With LDA, we obtain for NaNbO6SnSr in F-43m a calculated Eg of 3.5 eV. With r2SCAN, we obtain for Al3Ge2NiY3 in P-62m a SC gap of 0.060 meV, a superconducting London penetration depth of 73 nm, a SC coherence length (ξ) of 1000 nm, a phonon-enhanced Sommerfeld coefficient of 12 mJ/(K² mol of formula units), a density of states at the Fermi level for both spins of 0.42 per eV per atom and a plasma frequency of 3.2 eV. With HSE06, we obtain for Ga3AlP2Bi2 in P3m1 (remark: doubtful: it includes the strain energy of another functional's geometry) a ΔEf of -0.2 eV/atom. Calculations on PbNb(PO4)2 in C2/m with r²SCAN shifted to the HSE06 gap yield a calculated onset–gap separation (E_onset − E_gap) of 0.63 eV, a threshold energy for direct absorption of 10 per micrometer of 3.40 eV, a direct optical absorption coefficient α at λ = 589 nm of 0.00 per μm and a photovoltaic efficiency limit of a 0.5 μm film from direct optical transitions of 5.1 %. Calculations on holes in BaCu2Se2 in I4/mmm with r²SCAN with spin–orbit coupling (remark: The undoped crystal's own electrons and holes change the coefficient by 10 μV/K or more up to 10¹⁸ per cm³ at 600 K and up to 10¹⁹ at 900 K, and the second set's often at heavier doping and lower temperature too. Those values, of which some even have their sign reversed, hang on the gap, and on giving electrons and holes the same relaxation time. r2SCAN usually makes a gap too narrow. HSE06 gives these bands a gap of 1.16 eV) yield a Seebeck coefficient at 900 K and a carrier concentration of 1e+18 cm⁻³ of -210 uV/K, a Seebeck coefficient at 900 K and a carrier concentration of 1e+19 cm⁻³ of 224 uV/K, a Seebeck coefficient at 900 K and a carrier concentration of 1e+20 cm⁻³ of 396 uV/K and a Seebeck coefficient at 900 K and a carrier concentration of 1e+21 cm⁻³ of 215 uV/K. With r2SCAN, we obtain for Ge a highest phonon frequency ω_max of 297 cm⁻¹, an arithmetic mean of the phonon frequencies of 191 cm⁻¹, an equivalent Debye temperature for the first phonon frequency moment of 366 K, a largest gap in the phonon spectrum of 0 cm⁻¹, a zero-point energy of 35.5 meV/atom and a heat capacity per unit mass at constant volume and 298 K of 0.317 kJ/(kg K). Measurements on it find a Debye temperature of 378 K (diamond, 0 K). Calculations on O8Sb3Ta in Pc with r2SCAN yield an ε(0) of 36. Calculations on WNi6Cu in P4/mmm with r2SCAN yield a reflectivity at 450 nm of 66 %, a reflectivity at 550 nm of 66 %, a reflectivity at 633 nm of 67 % and a reflectivity at 650 nm of 67 %. With r²SCAN+rVV10, we obtain for CuC5NH5Cl3 in P-1 a main component Vzz of the EFG tensor at N of 1.61 ×10²¹ V/m², an electric field gradient asymmetry η at the nitrogen nucleus of 0.38, an absolute value of the nuclear quadrupole coupling constant of nitrogen of 0.795 MHz, a highest ν_NQR(N) of 0.672 MHz, a main component Vzz of the EFG tensor at Cu of -11.7 ×10²¹ V/m² and an electric field gradient asymmetry η at the copper nucleus of 0.03. With HSE06, we obtain for nchwaningite (Mn2SiO3(OH)2·H2O) a calculated Eg of 4.1 eV. With r2SCAN, we obtain for CaIn5Mg4 in P4/mmm a mean atomic volume of 24 A^3/atom. Calculations on SrYZn10 in Pmmm with r2SCAN yield a plasma energy ħω_p of 5.10 eV, an rms band velocity at the Fermi level of 7.56 ×10⁵ m/s, a ρ·λ of 15.1 ×10⁻¹⁶ Ω m², an ωp,min of 4.42 eV, a maximum Drude plasma frequency of 5.86 eV and a product of bulk resistivity and mean free path (ρ0λ) along the optimal axis of 12.7 ×10⁻¹⁶ Ω m². Calculations on As3Ca2Cu4Sb in P-4m2 with r2SCAN (remark: metallic, and in good metals electrons carry most of the heat) yield a ratio of bulk modulus to shear modulus of 2.45, a longitudinal wave speed cL of 4.59 km/s, a shear sound velocity of 2.36 km/s, a vm of 2.64 km/s, a θD of 297 K and an amorphous limit of the lattice thermal conductivity of 0.74 W/(m K). Calculations on CaF6RhTl in Imma with r2SCAN yield an a-axis hole effective mass of 1.6 m_0, a mh* (∥ b) of 35 m_0 and a hole mass parallel to the c-axis of 42 m_0. With r2SCAN, we obtain for Na2NbSe4Ta in P-6m2 a ΔEf of -1.1 eV/atom. Calculations on YbRhAl in Pnma with r2SCAN yield an imaginary part of the dielectric constant due to interband transitions at 3 eV of 14 and an imaginary part of the dielectric constant due to interband transitions at 5 eV of 5.1. With r2SCAN, we obtain for Cs4O12Pa3U in Im-3m an energy above the convex hull of 4 meV/atom, an atomization energy per atom of 6.32 eV/atom, a density of 7.96 g/cm^3 and a ΔEf with SOC of -3.270 eV/atom. Calculations on Sc3Cu4Ga2 in C2/m with r2SCAN yield a stiffness coefficient c46 of -12.3 GPa. With r²SCAN with HSE06 band edges, we obtain for a nitrogen interstitial in CN2O2Sm2 in P-3m1 (remark: further charges may be stable; 4f levels left out) an E_CBM - E(3+/2+) of 4.74 eV, an E(2+/1+) - E_VBM of 1.07 eV, an E_CBM - E(2+/1+) of 3.98 eV, an E(1+/0) - E_VBM of 1.20 eV and an E_CBM - E(1+/0) of 3.85 eV. Calculations on Ba(BF4)2 in C2/m with r2SCAN yield an optical permittivity ε_opt of 2.01, an ionic part of the relative permittivity of 4.60, a n of 1.42, a double refraction of 0.015, a sub-bandgap reflectance of 0.030 and an optical polarizability of 8.34 Å³ per formula unit. Calculations on GaN(110) [F-43m] with a ScPdSb(110) [F-43m] overlayer with r²SCAN+rVV10 yield an ideal work of separation of 1.70 J m-2, a minimum atom–atom distance between film and substrate of 2.07 Å and a dipole-induced potential shift at the interface of -0.465 eV. Calculations on Ga2S2Te in Cc with r2SCAN yield an energy above the convex hull of 76 meV/atom, an atomization energy per atom of 3.39 eV/atom, a density of 4.38 g/cm^3 and a ΔEf with SOC of -0.620 eV/atom. Calculations on YTaFe4 in F-43m with r2SCAN yield a ΔEf of 0.1 eV/atom. Calculations on alpha-SnS in Pnma with PBE0-1/3 yield a calculated width of the largest electronic gap close to EF of 2.350 eV and a calculated E_gap (HOMO-LUMO) of 2.350 eV. In the lab, SnS (Pnma) shows a band gap of 1.06 eV (single crystal, XPS and inverse photoemission).